DFT results

- KSrVO4 [P212121]: HSE06 calculated bandgap energy 5.50 eV
- LiSrBO3 [P21/c]: r2SCAN+D4 mean atomic volume 11.5 A^3/atom; vs observed: volume 11.64 Å³/atom (diffraction)